The ionization potential of Au is 890 kJ/mol. What is the ionization potential of Hg? It is 1007 kJ/mol. The element Tl has an ionization potential of 589 kJ/mol. Tables give the ionization potential of Pb as 716 kJ/mol.